Computed values

According to MACE-MPA-0 (machine-learned potential), NaInSnTe4 in I-4, #82 has a softest optical mode frequency at q = 0 (negative if unstable) of 42.16 cm-1. According to r2SCAN meta-GGA, YPd2Al2 in P4/nmm, #129 has a Bader partial charge averaged over Y sites of 1.77 e, a Bader partial charge averaged over Pd sites of -2.39 e and a Bader partial charge averaged over Al sites of 1.51 e. According to r2SCAN meta-GGA, Ho2MoC2 in P42/mnm, #136 has a ρ of 9.38 g/cm3, an energy relative to competing phases of 1 meV per atom and a DOS at EF of 0.37 per eV per atom. At the r2SCAN meta-GGA level, Hf4Co3Ir in R-3m, #166 shows a D(EF) with spin-orbit interaction of 0.36 per eV per atom and a SOC-corrected cohesive energy of 6.15 eV per atom. According to r2SCAN meta-GGA, BiPaMoO6 in P-31c, #163 has a magnitude of the Mo spin magnetic moment with spin-orbit coupling of 0.95 μB. At the r2SCAN+rVV10 level, Hf2ZrSe4Te2 in P3m1, #156 (under 3 GPa pressure) shows a mean atomic volume of 25.1 Å³/atom. At the r2SCAN meta-GGA level, ScMgZrAg in P4mm, #99 shows a reflectance dip wavelength of 510 nm and a R at the reflectance dip of 59 %. According to DFT-LDA, a magnesium-on-indium substitution (Mg_In) (site 1 of 3) in Sc2In3GaN6 in P3m1, #156 (substitution level 1/9) (remark: doubtful: it includes the strain energy of another functional's geometry) has a ΔE_sub of -1.27 eV. According to HSE03, epsilon-tetramanganese nitride (under 6 GPa pressure) has a softest optical mode frequency at q = 0 (negative if unstable) of 209.5 cm-1. According to r2SCAN meta-GGA, the phosphorus-silicon pair (P_Ge–Si_Ge) in diamond-cubic germanium has an Eb for P_Ge (q = +1) + Si_Ge (q = 0) -> (P_Ge-Si_Ge) (q = +1) (positive means attraction) of 0.01 eV. According to r2SCAN+rVV10, Ba2Pd6BiSb in C2/m, #12 has a theoretical band gap with SOC of 0.00 eV. According to PET-MAD-S 1.6 (machine-learned potential), La4Sc in R-3m, #166 (under 1.5 GPa pressure) has a mean atomic volume of 32.2 Å³/atom. According to HISS, the (11-20) surface of AlSnS2 in R-3m (3.5 Å film) has a density of states N(E) averaged over approximately EF ± 0.2 eV of 0.125 states/eV per atom. According to r2SCAN meta-GGA, WRu3 in P-6m2, #187 has a R(450 nm) of 72 %, a R(550 nm) of 67 %, a R(633 nm) of 68 % and a R(650 nm) of 69 %. According to r2SCAN meta-GGA, cubic Laves phase HfV2 has an orientation-averaged shear modulus G of 35.2 GPa, a Young's modulus of a randomly oriented polycrystal of 96.0 GPa, an isotropic transverse contraction ratio of 0.365, an elastic constant C11 of 152 GPa, an elastic constant C12 of 82.4 GPa and an elastic constant C13 of 105 GPa. Measurements on it find a Poisson's ratio of 0.37 (300 K, ultrasonic), a C11 of 128 GPa (Laves C15, 200 K) and a C12 of 102 GPa (Laves C15, 200 K). At the r2SCAN meta-GGA level, the (001) surface of ThPS in P4/nmm (ending in S over Th) shows a directionally averaged tensile surface stress of 2.2 N/m. At the r2SCAN meta-GGA level, PrC6N9 in Cmcm, #63 shows a formation energy from the elements of -0.03 eV per atom. At the r2SCAN meta-GGA level, InZr3F15 in R-3c, #167 shows a Vzz(In) of -0.80 ×10²¹ V/m², a η of the EFG at In of 0.00, an In quadrupolar coupling magnitude of 14.9 MHz, a max. NQR freq. (In) of 2.49 MHz, a Vzz(Zr) of -4.31 ×10²¹ V/m² and a η of the EFG at Zr of 0.54. At the PET-OMat-S (machine-learned potential) level, a BeGeSb2(110) slab in I-42d, #122 (t_film = 10.3 Å) shows a surface energy of 0.66 J m-2. At the r2SCAN meta-GGA level, Zr2AlC MAX phase shows a formation energy from the elements of -0.74 eV per atom. According to r2SCAN meta-GGA, La20Cu9O40 in P-1, #2 has a hull distance of 33 meV per atom, a cohesive energy of the solid of 6.17 eV per atom and a ρ of 7.03 g/cm3. According to r2SCAN+U, TiGeMoO6 in P-31c, #163 has a F_vib(50 K) of 73 meV per atom, a F_vib(100 K) of 72 meV per atom, a F_vib(200 K) of 66 meV per atom, a F_vib(298 K) of 53 meV per atom, a F_vib(600 K) of -21 meV per atom and a F_vib(1000 K) of -175 meV per atom. According to HSE06 hybrid DFT, ZnMoF5 in P21/c has a theoretical band gap of 3.79 eV. At the r2SCAN+rVV10 level, CdBiP in C2, #5 shows a ρ of 7.16 g/cm3, an energy relative to competing phases of 117 meV per atom, a cohesive energy of the solid of 2.45 eV per atom and a DOS at EF of 0.01 per eV per atom. According to r2SCAN meta-GGA, MnRh6Sn in P4/mmm, #123 (remark: metallic, and in good metals electrons carry most of the heat) has a Pugh's ratio B/G of 2.31, a longitudinal wave speed cL of 5.55 km/s, a vt of 2.91 km/s, a mean sound speed of 3.25 km/s, a Debye characteristic temperature of 398 K and a lower limit of lattice thermal conductivity of 1.1 W/(m K). At the SG4 level, RbAgSb2S4 in C2 (remark: without LO-TO splitting) shows a maximum zone-center phonon frequency (no LO-TO splitting) of 352 cm-1. At the r2SCAN meta-GGA level, Pd4InGaAl4 in C2/m, #12 (remark: without LO-TO splitting) shows a maximum zone-center phonon frequency (no LO-TO splitting) of 334 cm-1. At the revTPSS level, hedenbergite (CaFeSi2O6) shows an a-axis lattice constant of 9.928 Å, a unit-cell parameter b of 8.964 Å, a c lattice constant of 5.225 Å and a β angle of 104.11 degrees. When it is measured, a = 9.851, b = 9.021, c = 5.252 Å (powder XRD, on the paper's own axes). According to MS0, RbH2PO3S in Cm (on the lattice of KH2PO3S) has a theoretical Eg (direct) of 5.742 eV. According to PET-OMat-S (machine-learned potential), Mg3Rh2Ir in Cmmm, #65 has a softest optical mode frequency at q = 0 (negative if unstable) of 36.81 cm-1. At the r2SCAN+SOC level, BaCdGa in P63/mmc, #194 shows a density of states N(E) averaged over approximately EF ± 0.2 eV of 0.921 states/eV per atom. According to r2SCAN and HSE06, SrMn2P2 in I4/mmm, #139 has a ν of the strongest IR band of 293 cm-1, an absolute infrared intensity of the most intense band of 1056 km/mol, a combined IR intensity of all vibrational modes of 1642 km/mol and a largest ωLO among the polar modes of 337 cm-1.